Computed values

We ran HSEsol on SrNiAuZn2 in #63 and found that its incompressibility is 77 GPa.
We ran HSE on MnWB in P4/mbm (on the lattice of MoWB) (remark: doubtful) and found that its incompressibility is 171 GPa.
When Sc8FeCu2 in #12 is calculated with r²SCAN, the incompressibility is 71 GPa.
When Ta4CoSi in I422 is calculated with PET-OMat-S (machine-learned potential), the incompressibility is 208 GPa.
When Na2HgS2 in #14 is calculated with r2SCAN+rVV10, the incompressibility is 30 GPa.
When Au2Cu2In in #12 is calculated with GGA-PBEsol, the incompressibility is 141 GPa.
We ran r2SCAN+rVV10 on Y8As3PSe3 in R-3m and found that its incompressibility is 77 GPa.
When BaNiGe3 in I4mm is calculated with r²SCAN, the incompressibility is 77 GPa.
When RhPtSn2 in #26 is calculated with r²SCAN, the incompressibility is 118 GPa.
When RuPd4NiSi3 in #38 is calculated with MACE-MPA-0 (machine-learned potential), the incompressibility is 184 GPa.
We ran r²SCAN on CsPdSe in #14 and found that its incompressibility is 27 GPa.
When WGeSi in F222 is calculated with GGA-PBEsol, the incompressibility is 209 GPa.
When SrRuSi2 in #11 is calculated with r²SCAN, the incompressibility is 106 GPa.
We ran r²SCAN on Cs2Rb2RhO4 in #12 and found that its incompressibility is 31 GPa.
We ran r²SCAN on BaLa8Co4 in #87 and found that its incompressibility is 29 GPa.
We ran r²SCAN on ScNbB4 in #191 and found that its incompressibility is 244 GPa.
We ran r2SCAN+rVV10 on Tl2Sb4S in P-3m1 and found that its incompressibility is 26 GPa.
We ran MACE-MPA-0 (machine-learned potential) on MnSnNi6 in P4/mmm (1 + 1 superlattice) and found that its incompressibility is 179 GPa.
We ran r2SCAN+D4 on C8H8BNF2 in #4 and found that its incompressibility is 11 GPa.
When Hf2MnIn in #123 is calculated with r²SCAN, the incompressibility is 130 GPa.
When Zr2NTe in P63/mmc is calculated with PET-MAD-S 1.6 (machine-learned potential), the incompressibility is 134 GPa.
When BaMgO2 in #62 is calculated with r²SCAN, the incompressibility is 76 GPa.
Measurements on MoB2 (R-3m) find a bulk modulus of 296 GPa (powder, synchrotron XRD in diamond anvil cell). When molybdenum diboride in #194 is calculated with GGA-PBEsol, the incompressibility is 316 GPa.
When La4AsS3 in #139 is calculated with r2SCAN+rVV10, the incompressibility is 83 GPa.
We ran r²SCAN on BaMnF4 in Cmc21 and found that its incompressibility is 58 GPa.
When ScPSe2S2 in #2 is calculated with r2SCAN+rVV10, the incompressibility is 24 GPa.
We ran r²SCAN on Ni3Cu2Ga in #123 and found that its incompressibility is 191 GPa.
We ran r²SCAN on Co9Pd in #38 and found that its incompressibility is 202 GPa.
When Sr2MgCu2 in #127 is calculated with r²SCAN, the incompressibility is 32 GPa.
When Sc3Sb2S in #164 is calculated with MACE-MPA-0 (machine-learned potential), the incompressibility is 67 GPa.
When La2Pt4In5 in #69 is calculated with r²SCAN, the incompressibility is 104 GPa.
We ran GGA-PBEsol on Cs2SCl2Br4 in I4/mmm and found that its incompressibility is 12 GPa.